First-principles data

Formula & Space group & System & Theory & Result & measured \\
\hline
PdNi5Te6Se2 & R3m & at 0.5 GPa & PBEsol+DMFT & electronic specific-heat coefficient γ 30.00 mJ/(mol K²) & - \\
bulk Pd₃In₇ & - & - & r2SCAN meta-GGA & volume change on formation from the elements -6.39 %; enthalpy of formation from the elements -448 kJ/mol; signed distance to the convex hull of competing phases (negative if stable) -42 kJ/mol; Young modulus 122 GPa; bulk elastic modulus 87 GPa; shear modulus 48 GPa & - \\
TiSi₂ & Cmmm, no. 65 & - & PBEsol+DMFT & electronic specific-heat coefficient γ 2.253 mJ/(mol K²) & TiSi2 (Fddd): Sommerfeld coefficient 3.36 mJ/(mol K²) (from 1.6 to 22 K, from the heat capacity, on a single crystal) \\
BaAu₄Sn & C2/m, no. 12 & - & r2SCAN meta-GGA & convex hull distance ΔE_hull 59 meV per atom; cohesive energy per atom 3.62 eV atom⁻¹; density of states at the Fermi level 0.39 per eV per atom; bare linear specific-heat coefficient γb 5.52 mJ/(mol K²); crystal density 11.96 g/cm³; formation energy with SOC -0.454 eV atom⁻¹ & - \\
Mg₆Au₅Zn & Immm, no. 71 & - & r2SCAN meta-GGA & convex hull distance ΔE_hull 11 meV per atom; cohesive energy per atom 2.94 eV atom⁻¹; density of states at the Fermi level 0.27 per eV per atom; bare linear specific-heat coefficient γb 7.7 mJ/(mol K²); crystal density 9.48 g/cm³; formation energy with SOC -0.541 eV atom⁻¹ & - \\
FrTlAs & P1̄, no. 2 & - & r²SCAN+rVV10 & convex hull distance ΔE_hull 0.0 meV per atom; density of states at the Fermi level 0.02 per eV per atom; bare linear specific-heat coefficient γb 0.15 mJ/(mol K²); crystal density 7.20 g/cm³; formation energy with SOC -0.370 eV atom⁻¹ & - \\
Nb₁₂Ga₃Si & Pmmm, no. 47 & - & r2SCAN meta-GGA & convex hull distance ΔE_hull 63 meV per atom; cohesive energy per atom 5.93 eV atom⁻¹; density of states at the Fermi level 1.42 per eV per atom; bare linear specific-heat coefficient γb 53.6 mJ/(mol K²); crystal density 8.24 g/cm³ & - \\
RuAl₃ & Pmmn, no. 59 & at the lattice parameters of AgAl₃ & PBEsol+DMFT & electronic specific-heat coefficient γ 7.240 mJ/(mol K²) & - \\
Zr₄Rh₅Ir & C2/m, no. 12 & - & r2SCAN meta-GGA & convex hull distance ΔE_hull 18 meV per atom; cohesive energy per atom 6.58 eV atom⁻¹; density of states at the Fermi level 0.40 per eV per atom; bare linear specific-heat coefficient γb 9.4 mJ/(mol K²); crystal density 10.64 g/cm³; formation energy with SOC -0.864 eV atom⁻¹ & - \\
CoNiAl2 & P4/mmm & on the lattice of CoNiZn2 & PBEsol+DMFT & electronic specific-heat coefficient γ 10.096 mJ/(mol K²) & - \\
MgCoRuSi & F4̄3m, no. 216 & - & r2SCAN meta-GGA & convex hull distance ΔE_hull 92 meV per atom; cohesive energy per atom 4.65 eV atom⁻¹; density of states at the Fermi level 0.30 per eV per atom; bare linear specific-heat coefficient γb 2.80 mJ/(mol K²); crystal density 7.15 g/cm³ & - \\
Tm₂S₃ & Ia3̄, no. 206 & - & r2SCAN meta-GGA & heat capacity at 50 K and constant volume 33.0 J/(mol K); heat capacity at 100 K and constant volume 71.0 J/(mol K); heat capacity at 200 K and constant volume 105.0 J/(mol K); heat capacity at 298 K and constant volume 115.0 J/(mol K); heat capacity at 600 K and constant volume 122.0 J/(mol K); heat capacity at 1000 K and constant volume 124.0 J/(mol K) & - \\
WRuCoNi & Pmmm, no. 47 & - & PBEsol+DMFT & electronic specific-heat coefficient γ 18.156 mJ/(mol K²) & - \\
Sc2S3 & Fddd & - & r2SCAN meta-GGA & heat capacity at 50 K and constant volume 17.0 J/(mol K); heat capacity at 100 K and constant volume 57.0 J/(mol K); heat capacity at 200 K and constant volume 98.5 J/(mol K); heat capacity at 298 K and constant volume 111.5 J/(mol K); heat capacity at 600 K and constant volume 121.5 J/(mol K); heat capacity at 1000 K and constant volume 123.5 J/(mol K) & - \\
NiTaF₆ & I4/mmm, no. 139 & - & PBEsol+DMFT & electronic specific-heat coefficient γ 83.68 mJ/(mol K²) & - \\
Hf3Fe4Al & P4/mmm & - & r2SCAN meta-GGA & convex hull distance ΔE_hull 168 meV per atom; cohesive energy per atom 5.31 eV atom⁻¹; density of states at the Fermi level 0.32 per eV per atom; bare linear specific-heat coefficient γb 5.92 mJ/(mol K²); crystal density 10.9 g/cm³; formation energy with SOC -0.155 eV atom⁻¹ & - \\
LaAg₃P₂S₈ & C2/c, no. 15 & - & r2SCAN meta-GGA & heat capacity at 50 K and constant volume 113 J/(mol K); heat capacity at 100 K and constant volume 196 J/(mol K); heat capacity at 200 K and constant volume 276 J/(mol K); heat capacity at 298 K and constant volume 309 J/(mol K); heat capacity at 600 K and constant volume 337 J/(mol K); heat capacity at 1000 K and constant volume 344 J/(mol K) & - \\
NiW & Pm3̄m, no. 221 & - & PBEsol+DMFT & electronic specific-heat coefficient γ 7.386 mJ/(mol K²) & - \\
LaAuH & P4/nmm & - & r2SCAN meta-GGA & convex hull distance ΔE_hull 0.0 meV per atom; cohesive energy per atom 4.04 eV atom⁻¹; density of states at the Fermi level 0.50 per eV per atom; bare linear specific-heat coefficient γb 3.54 mJ/(mol K²); crystal density 9.61 g/cm³; formation energy with SOC -0.810 eV atom⁻¹ & - \\
Nd₂O₂S & P3̄m1, no. 164 & - & r2SCAN meta-GGA & lattice vibrational entropy at 50 K 9.0 J/(mol K); lattice vibrational entropy at 100 K 34.0 J/(mol K); lattice vibrational entropy at 200 K 85.5 J/(mol K); lattice vibrational entropy at 298 K 125.5 J/(mol K); lattice vibrational entropy at 600 K 206.0 J/(mol K); lattice vibrational entropy at 1000 K 268.0 J/(mol K) & - \\
Ir₆ZnGa₅ & Cmmm, no. 65 & - & r2SCAN meta-GGA & convex hull distance ΔE_hull 0.0 meV per atom; cohesive energy per atom 5.32 eV atom⁻¹; density of states at the Fermi level 0.14 per eV per atom; bare linear specific-heat coefficient γb 4.1 mJ/(mol K²); crystal density 15.78 g/cm³; formation energy with SOC -0.424 eV atom⁻¹ & - \\
CuZnSn & F4̄3m, no. 216 & - & r2SCAN meta-GGA & convex hull distance ΔE_hull 69 meV per atom; cohesive energy per atom 2.88 eV atom⁻¹; density of states at the Fermi level 0.30 per eV per atom; bare linear specific-heat coefficient γb 2.10 mJ/(mol K²); crystal density 7.61 g/cm³; formation energy with SOC -0.003 eV atom⁻¹ & - \\
SrFe₃(PO₄)₃ & Imma, no. 74 & - & r²SCAN+U & heat capacity at 50 K and constant volume 44 J/(mol K); heat capacity at 100 K and constant volume 131 J/(mol K); heat capacity at 200 K and constant volume 251 J/(mol K); heat capacity at 298 K and constant volume 319 J/(mol K); heat capacity at 600 K and constant volume 414 J/(mol K); heat capacity at 1000 K and constant volume 450 J/(mol K) & - \\
Rh₃Zn & C2/m, no. 12 & - & r2SCAN meta-GGA & convex hull distance ΔE_hull 41 meV per atom; cohesive energy per atom 4.62 eV atom⁻¹; density of states at the Fermi level 1.01 per eV per atom; bare linear specific-heat coefficient γb 9.52 mJ/(mol K²); crystal density 11.39 g/cm³ & - \\